Calculated properties

r2SCAN+U run on Cu2Fe5(PO4)6 (P-1) finished: E_f = -2.10 eV per atom
DFT (r2SCAN) run on Al2B24C (Pnn2) finished: E_f = 0.00 eV per atom
DFT (r2SCAN) run on CaLaGa3OS6 (P21) finished: ∂Eg/∂p = 24.4 meV/GPa, calculated band gap volume deformation potential = -1.48 eV, calculated volume deformation potential of the minimum direct band gap = -0.94 eV, bulk modulus of elasticity = 60.9 GPa
r2SCAN+SOC run on Ba3SrN2F2 (Cm) (remark: The undoped crystal's own electrons and holes change the coefficient by 10 μV/K or more up to 10¹⁸ per cm³ at 900 K, and the second set's often at heavier doping and lower temperature too. Those values hang on the gap, and on giving electrons and holes the same relaxation time. r2SCAN usually makes a gap too narrow. HSE06 gives these bands a gap of 2.14 eV; The holes are so heavy that they may hop rather than move in bands, which the calculation assumes) finished: intrinsic S at 900 K = -800 μV/K
DFT (r2SCAN) run on Fe13Ge3 (Pm-3m) finished: crystallographic density Dx = 8.14 g/cm^3, energy relative to competing phases = 31 meV per atom, cohesive energy (E_coh) = 4.55 eV per atom, DOS(EF) = 0.65 per eV per atom
DFT (r2SCAN) run on Ti2InN (P63/mmc) finished: shortest Ti–N bond length = 2.09 angstrom, shortest Ti–In bond length = 2.97 angstrom
r2SCAN+rVV10 run on hexagonal ZnO(11-20) with a layered hexagonal MgMoN2(0001) overlayer finished: work of separation W_sep = 2.08 J/m², minimum atom–atom distance between film and substrate = 1.93 angstrom
r2SCAN+rVV10 run on Ru(0001)/CaZrO3(001) (remark: this method failed a lab check: a work of adhesion's change between two substrates) finished: work of separation W_sep = 1.63 J/m², work of adhesion (limited to the metal's work of cohesion) = 1.63 J/m², contact angle = 120 °
DFT (r2SCAN) run on Ta2Si on Si(111), with segregated C finished: interfacial energy γ = 1.52 J/m²
DFT (r2SCAN) run on monoclinic NaSbS2 (C2/c) finished: average volume per atom = 24.4 Å^3/atom [observed: NaSbS2 (P-1): volume = 23.95 Å³/atom (diffraction)]
DFT (r2SCAN) run on ScGa(BO3)2 (R-3), at T = 300 K finished: lattice contribution to the thermal conductivity = 14 W/(m K), κL (isotopically pure) = 15 W/(m K), lattice thermal conductivity at a grain size of 100 nm = 9.3 W/(m K), lattice heat diffusivity = 5.2 mm²/s, constant-volume heat capacity = 2.75 MJ/(m³ K), heat-capacity-weighted anharmonic linewidth-to-frequency ratio in percent = 1.1
r2SCANh run on pyrite-type PtSb2 (Pa-3) finished: calculated bandgap = 0.27 eV [observed: band gap = 0.1 eV (indirect, approximate, optical absorption)]
DFT (r2SCAN) run on Nb2AuN (Cmcm) finished: plasma energy ħω_p = 3.79 eV, rms electron group velocity at EF = 4.03 ×10⁵ m/s, ρ0λ product = 14.8 ×10⁻¹⁶ Ω m², ωp,min = 2.11 eV, maximum plasma energy ħω_p = 4.59 eV, figure of merit ρλ along the optimal transport axis = 10.2 ×10⁻¹⁶ Ω m²
r2SCAN+rVV10 run on rhombohedral GeSb2Te4(0001) with a hexagonal BN(0001) overlayer finished: work of separation W_sep = 0.29 J/m², minimum atom–atom distance between film and substrate = 3.66 angstrom, interfacial dipole = -0.28 eV
HSE06+SOC run on SmSI-type HfNCl, hole transport finished: Seebeck coefficient at 900 K and a carrier concentration of 1e+18 cm⁻³ = 655 μV/K, Seebeck coefficient at 900 K and a carrier concentration of 1e+19 cm⁻³ = 458 μV/K, Seebeck coefficient at 900 K and a carrier concentration of 1e+20 cm⁻³ = 265 μV/K, Seebeck coefficient at 900 K and a carrier concentration of 1e+21 cm⁻³ = 114 μV/K
hybrid DFT (HSE06) run on CuInxGa1−xSe2 (x = 0.375) (I-42d), randomly mixed alloy finished: calculated SOC-corrected band gap = 1.07 eV, calculated band gap bowing parameter = 0.11 eV
DFT (r2SCAN) run on Sm2Be2GeO7 (P-421m) finished: C11 = 289 GPa, C12 = 123 GPa, C13 = 96.4 GPa, C33 = 270 GPa, C44 = 79.7 GPa, C66 = 97.9 GPa
r2SCAN+rVV10 run on emplectite BiCuS2(001) with a tetragonal Ba2Nb5O9(001) overlayer (remark: this method failed a lab check: work of separation) finished: work of separation W_sep = 1.03 J/m²
hybrid DFT (HSE06) run on Pb2TiNbO6 (P4/mmm), +1% biaxial strain in the (001) plane finished: calculated bandgap = 0.00 eV
hybrid DFT (HSE06) run on Sr2Zn7F18 (P-1) finished: calculated minimum direct energy gap = 6.69 eV, calculated SOC-corrected band gap = 6.66 eV
r2SCAN+rVV10 run on C20H13ClO2S (P-1) finished: effective hole mass along a direction tilted 3° from the c axis = 2.9 m_0, hole mass mh at 13 degrees from [110] = 10 m_0, hole mass mh at 16 degrees from [1−10] = 21 m_0
r2SCAN+U run on CuB2O4 (P42/mcm) finished: crystallographic density Dx = 4.36 g/cm^3 [observed: CuB2O4 (tetragonal, I-42d): density = 3.859 g/cm³]
DFT (r2SCAN) run on Y3In4 (R-3) (remark: metallic, and in good metals electrons carry most of the heat) finished: B/G ratio = 2.90, longitudinal wave speed cL = 3.67 km/s, S-wave velocity VS = 1.78 km/s, mean acoustic wave velocity = 2.01 km/s, characteristic Debye temperature Θ = 201 K, theoretical minimum κL = 0.46 W/(m K)
PBEsol+DMFT run on YNi2Ga (P63/mmc), biaxial ε∥ = -4.5%, (0001) plane finished: largest long-lived d-shell local moment in the paramagnetic state = 0.037 Bohr magnetons, instantaneous d-shell moment (maximum over sites) = 0.981 Bohr magnetons, quasiparticle mass enhancement = 1.135